Reported measurements

FeH12C2N2Cl4 (Pccn, Z = 4, 200 K, diffraction) | measured | unit cell volume 984.1 Å³
C12H16Cl4N2O6Pt (P-1, Z = 1, 173 K, diffraction) | measured | unit cell volume 465.6 Å³
SnO2 (P42/mnm, 6 atoms per cell, diffraction) | measured | unit cell volume 71.51 Å³
ErAg(PSe3)2 (P-31c, 20 atoms per cell, 298 K, powder X-ray diffraction) | measured | unit cell volume 502.5 Å³
Ca2Ge3Pd (P6/mmm, 12 atoms per cell, diffraction) | measured | unit cell volume 261.8 Å³
CoAs2O6 (PbSb2O6 type, P-31m, Z = 1) | measured | unit cell volume 89.04 Å³
Mn2U (cF24, Fd-3m, 24 atoms per cell) | measured | unit cell volume 367.1 Å³
ScBr3 (FeCl3 type, R-3, hexagonal axes, 24 atoms per cell) | measured | unit cell volume 717.1 Å³
Si (diamond cubic, Fd-3m, 8 atoms per cell, 300 K, literature lattice parameter and thermal expansion data) | measured | unit cell volume 160.2 Å³
BH6C6BrO2 (P-1, 32 atoms per cell, 108 K, diffraction) | measured | unit cell volume 371.4 Å³
C6H4O2NI (P21, Z = 2, 213 K, diffraction) | measured | unit cell volume 362.1 Å³
Mn3O4 (I41/amd, 28 atoms per cell, diffraction) | measured | unit cell volume 312.4 Å³